With DFT-PBEsol, we obtain for ZnHg3Se4 in P-43m, no. 215 a calculated band gap of 0.0 eV.
With HSE03, we obtain for Gd2EuO3 in Imm2 a calculated band gap of 0.0 eV.
With r2SCAN+rVV10, we obtain for the AlSc2N3 (001) surface in I4/mmm, no. 139 (13.1 Å thick film) a calculated band gap of 0.5 eV.
Calculations on Be in P63/mmc (at 3 GPa) with DFT-PBEsol yield a calculated band gap of 0.0 eV. Measurements on Be (P63/mmc) at ambient pressure find a band gap of 0 eV (a metal, no gap).
With DFT-HSE06, we obtain for RbY2CuSe4 in Cmcm a calculated band gap of 1.7 eV.
With DFT-PBE, we obtain for NiAs-type ScTe in P63/mmc (+2.4% uniaxial strain along [0001], other dimensions held) a calculated band gap of 0.0 eV.
Calculations on CsTlI2 in P-3m1, no. 164 with revPBE+SOC yield a calculated band gap of 2.8 eV.
Calculations on KAgF4 in I4/mcm with G0W0 with spin-orbit coupling yield a calculated band gap of 5.7 eV.
With GW (G0W0@r2SCAN), we obtain for BaBi2O6 in P-31m, no. 162 (start: r²SCAN) a calculated band gap of 3.2 eV. In experiments on BaBi2O6 (P-31m), the optical gap is 2.6 eV (diffuse reflectance).
Calculations on Cs2IrReO8 in I-42m (no spin) with DFT-r2SCAN yield a calculated band gap of 0.7 eV.
Calculations on zinc thiogallate in I-4, no. 82 (keeping the ZnGa2Se4 lattice) with SCAN yield a calculated band gap of 2.3 eV.
With WC, we obtain for wurtzite copper hydride a calculated band gap of 0.6 eV.